Calculated properties

Q: What does r²SCAN with HSE06 band edges give for Fe3Si on Si(110) (remark: this method failed its lab check)?
A: The n-type Schottky barrier is 0.40 eV and the p-type Schottky barrier is 0.72 eV.

Q: What does DFT-HSE06 give for hexagonal CrGeN2 in P6_3/mmc, No. 194?
A: The softest optical mode frequency at q = 0 (negative if unstable) is -525.0 1/cm.

Q: What does r²SCAN+SOC give for monoclinic Sr2ZnBr6 in P2_1/c, No. 14?
A: The SOC-induced valence-band spin splitting is 0.00 meV, the VB spin-splitting coefficient α is 0.00 eV Å, the SOC-induced conduction-band spin splitting is 0.00 meV and the spin-splitting coefficient α for conduction electrons is 0.00 eV Å.

Q: What does r²SCAN+rVV10 with HSE06 band edges give for Sb on Se's site in Sn3GeSe4 in Pm (site 1a at 0.4 0 0.25)?
A: The unpaired electron number in the q = 0 state is 1 and the unpaired electron number in the q = -1 state is 0.00.

Q: What does DFT-r2SCAN give for KTl in P63/mmc?
A: The Im ε_inter at ħω = 0.5 eV is 42, the Im ε_inter at ħω = 0.75 eV is 35, the Im ε_inter at ħω = 1 eV is 20, the Im ε_inter at ħω = 1.25 eV is 24, the Im ε_inter at ħω = 1.5 eV is 30 and the Im ε_inter at ħω = 2 eV is 13.

Q: What does r²SCAN with HSE06 band edges give for a carbon interstitial defect in alpha-silicon nitride?
A: The (+2/+1) thermodynamic transition level above the valence band edge is 1.58 eV, the (+2/+1) thermodynamic transition level below the conduction band edge is 4.55 eV, the (+1/0) thermodynamic transition level above the valence band edge is 2.23 eV, the (+1/0) thermodynamic transition level below the conduction band edge is 3.91 eV, the (0/-2) thermodynamic transition level above the valence band edge is 3.19 eV and the (0/-2) thermodynamic transition level below the conduction band edge is 2.94 eV.

Task: estimate the DFT-r2SCAN result for tetragonal Ti10CoSb5 in I422, No. 97.
Answer: average Bader volume of Ti 12.7 Å3, average Bader volume of Co 18.8 Å3 and average Bader volume of Sb 28.0 Å3

Task: estimate the r²SCAN+rVV10 result for tetragonal BaPdAgSb2 in I-4m2, No. 119.
Answer: Im ε_inter at ħω = 3 eV 8.4 and Im ε_inter at ħω = 5 eV 6.3

Task: estimate the r²SCAN+rVV10 and r²SCAN result for rhombohedral SrCaSeS in R3m, No. 160.
Answer: average longitudinal optical (LO) phonon energy 34 meV

Q: What does r²SCAN with HSE06 band edges give for a silicon vacancy in tetragonal BeCdSi2P4 in I-4, No. 82 (Wyckoff position 2b at (0, 0, 0.5))?
A: The unpaired electron number in the q = +2 state is 0.00, the unpaired electron number in the q = 0 state is 0.00, the unpaired electron number in the q = -2 state is 0.00 and the unpaired electron number in the q = -3 state is 1.

Q: What does r²SCAN+rVV10 give for orthorhombic Ba2Te2Se5 in Imma, No. 74?
A: The free-carrier plasma frequency is 3.88 eV, the root-mean-square Fermi velocity is 9.76 ×10⁵ m/s, the ρ_0 × λ is 34.1 ×10⁻¹⁶ Ω m², the lowest plasma frequency ω_p is 2.97 eV, the maximum plasma frequency is 4.98 eV and the product of resistivity and electron mean free path along the most favourable axis is 23.2 ×10⁻¹⁶ Ω m².

Measurements on MnSe (cubic, Fm-3m) find a formation enthalpy of -155.6 kJ/mol (298 K).
Q: What does DFT-HSE06 give for hexagonal MnSe (manganese selenide) in P6_3mc, No. 186?
A: The formation energy is -1.1 eV atom⁻¹.

Task: estimate the DFT-r2SCAN result for orthorhombic La2AgSi in Amm2, No. 38.
Answer: formation energy -0.5 eV atom⁻¹

Task: estimate the DFT-r2SCAN result for SrAl4O7 in C2/c.
Answer: net magnetic moment μ 0.0 Bohr magnetons per atom

In the lab, SiO2 (P42/mnm) shows a volume of 7.75 Å³/atom (diffraction).
Q: What does r²SCAN+U give for stishovite (silica)?
A: The mean atomic volume is 8 Å³ per atom.

Q: What does DFT-r2SCAN give for ordered Hf0.5Zr0.5O2 in Pmma, No. 51?
A: The formation energy is -3.7 eV atom⁻¹.